When lithium substituting for tin (Li_Sn) in Sn2Ir in Fm-3m (sublattice concentration 1/16) is calculated with DFT-HSE06, the substitution energy is 0.38 eV.

We ran DFT-r2SCAN on silver substituting for indium (Ag_In) in thortveitite-type indium pyrosilicate (sublattice concentration 1/6) and found that its substitution energy is 5.88 eV.

We ran SCAN0 on PbSrGe2O6 in Fm-3m (uniaxial strain ε = +1.5% along [111]) and found that its computed band gap is 2.26 eV.

We ran DFT-r2SCAN on PbFCl-type HoSF (remark: 4f levels left out) and found that its energy above hull is 0.0 meV/atom and its density is 7.56 g/cm³. In the lab, it shows a density of 7.46 g/cm³ (tetragonal PbFCl type, X-ray density).

When PbS (lead monosulfide) in Pnma is calculated with r2SCAN+rVV10, the exfoliation energy is 29.8 meV/Å².

We ran DFT-r2SCAN on Rb3PbF7 in Cm and found that its energy above hull is 15 meV/atom, its cohesive energy is 3.68 eV/atom, its density is 4.54 g/cm³ and its formation energy with spin-orbit coupling is -2.636 eV/atom.

We ran DFT-r2SCAN on Al4Pd2CaBa in Amm2 and found that its width of hyperbolic range is 0.00 eV and its mean interband ε2 from 800 to 2500 nm is 35.

We ran DFT-r2SCAN on AcRb2CsF6 in C2/m and found that its volume is 25.3 Å³ per atom.

We ran DFT-HSE06 on beta-Mg2P2O7 in C2/m and found that its computed band gap is 7.50 eV.

We ran DFT-r2SCAN on ZnMn4Se8 in F-43m (remark: metallic, and in good metals electrons carry most of the heat) and found that its bulk over shear modulus is 2.17, its longitudinal sound speed is 3.91 km/s, its transverse sound speed is 2.09 km/s, its mean sound speed is 2.33 km/s, its Debye temperature is 249 K and its minimum lattice thermal conductivity is 0.58 W/(m K).

We ran DFT-HSE06 on Bi2ZnB2O7 (bismuth zinc oxyborate) in Pba2 and found that its volume is 12.2 Å³ per atom. As measured, it has a volume of 12.13 Å³/atom (293 K, diffraction).

We ran DFT-HSE06 on CsSrN9 in C2/c and found that its electronic permittivity is 2.76, its refractive index is 1.66, its birefringence is 0.327, its reflectance below the gap is 0.062 and its electronic polarisability is 16.1 Å³ per formula unit.

We ran r2SCAN+rVV10 on ZnIn2Te3S in P1 and found that its elastic constant (C44) is 25.0 GPa, its elastic constant (C55) is 24.6 GPa, its elastic constant (C66) is 27.9 GPa, its elastic constant (C14) is 0.3 GPa, its elastic constant (C15) is 5.2 GPa and its elastic constant (C16) is -5.4 GPa.

When Cd3MgSe3Te in P3m1 is calculated with DFT-HSE06, the computed smallest direct gap is 1.592 eV.

We ran DFT-HSE06 on AgLaCa2Te4 in P2/m and found that its computed band gap is 1.25 eV.

We ran r2SCAN+rVV10 on amorphous ZrO2–HfO2 (80 mol% ZrO2, 20 mol% HfO2) (remark: a learned potential made the glass) and found that its density is 6.236 g/cm³, its Young's modulus is 139.371 GPa, its mean coordination of the cations is 6.429, its mean bond length is 2.127 Å and its formation energy is -3.670 eV/atom.

We ran DFT-r2SCAN on Cu2La2O5 in C2/m (evaluated at temperature T = 600 K) and found that its lattice thermal conductivity (a) is 2.7 W/(m K), its lattice thermal conductivity (b) is 3.2 W/(m K) and its lattice thermal conductivity (c) is 2.5 W/(m K).

When InAl2F9 in P321 is calculated with r2SCAN+SOC, the valence spin splitting is 21 meV, the valence spin splitting coefficient α is 0.15 eV Å and the conduction spin splitting is 0.00 meV.

We ran r2SCAN with HSE06 band edges on fluorine substituting for oxygen (F_O) in polar orthorhombic zirconium(IV) oxide (4a site at (0.13, 0.43, 0.36)) (remark: further charges may be stable) and found that its zero phonon line (hole capture at charge 0) is 4.91 eV, its relaxation energy (hole capture at charge 0) is 0.79 eV, its mean phonon energy (hole capture at charge 0) is 66 meV, its lower bound on the Huang Rhys factor (hole capture at charge 0) is 11.9, its classical barrier to nonradiative capture (hole capture at charge 0) is 5.41 eV and its emission peak if radiative (hole capture at charge 0) is 4.13 eV.

We ran DFT-r2SCAN on Ni3Sr in R-3m and found that its absorption of a small sphere in water (400 to 700 nm) is 18 μm²/μm³ and its absorption of a small sphere in water (700 to 1350 nm) is 4.6 μm²/μm³.

We ran DFT-r2SCAN on RuInBa2O6 in P-3m1 and found that its net magnetic moment is 0.00 μB per atom.

We ran DFT-r2SCAN on Ta2S3 in P63/mmc and found that its formation energy is -1.22 eV per atom.

We ran DD-RSH-CAM on a hydrogen interstitial (H_i) in Pb6B10O21 in P-1 and found that its transition level above valence band (+1/-1) is 3.86 eV and its transition level below conduction band (+1/-1) is 1.66 eV.

We ran PET-OMat-S (machine-learned potential) on AlGa2AgLa in I-4m2 and found that its shear modulus (Hill average) is 43.60 GPa, its Young's modulus (Hill average) is 109.3 GPa, its elastic constant C11 is 124.5 GPa, its elastic constant C12 is 37.17 GPa, its elastic constant C13 is 54.31 GPa and its elastic constant C33 is 127.9 GPa.

When Ir-193 Mossbauer data on IrRh3La2P4 in P-4m2 is calculated with DFT-r2SCAN, the isomer shift against Ir metal (Ir) is -0.88 mm/s.

We ran r2SCAN+rVV10 on Zn5Se4S in R3m and found that its shear modulus is 31 GPa and its Young's modulus is 80 GPa.

We ran DFT-HSE06 on InZnAgTe3 in C2221 and found that its computed least direct gap is 1.27 eV.

When Ba2RhZn2 in C2/m is calculated with DFT-r2SCAN, the interband ε2 (0.5 eV) is 48, the interband ε2 (0.75 eV) is 33, the interband ε2 (1 eV) is 25, the interband ε2 (1.25 eV) is 22, the interband ε2 (1.5 eV) is 20 and the interband ε2 (2 eV) is 16.

When Ca6InAl2 in Immm is calculated with DFT-r2SCAN, the states at the Fermi level per eV per atom of its element (Ca 3d) is 0.43, the states at the Fermi level per eV per atom of its element (In 5s) is 0.007, the states at the Fermi level per eV per atom of its element (In 5p) is 0.56 and the states at the Fermi level per eV per atom of its element (Al 3p) is 0.86.

We ran DFT-r2SCAN on BePrRbF6 in P21/m and found that its hole mass (along b) is 8.2 m_e, its hole mass (at 17° from c) is 15 m_e and its hole mass (at 17° from the normal to the bc plane) is 37 m_e.

When C6H24Br2N4O2 in P21/c is calculated with r2SCAN+rVV10, the mean Bader basin volume (C) is 7.7 Å³, the mean Bader basin volume (H) is 4.6 Å³, the mean Bader basin volume (O) is 19.0 Å³, the mean Bader basin volume (N) is 12.6 Å³ and the mean Bader basin volume (Br) is 41.9 Å³.

We ran DFT-HSE06 on a phosphorus vacancy defect (Vac_P) in InP (indium monophosphide) (remark: shallow levels aren't counted) and found that its highest stable charge is 3 e and its lowest stable charge is -1 e.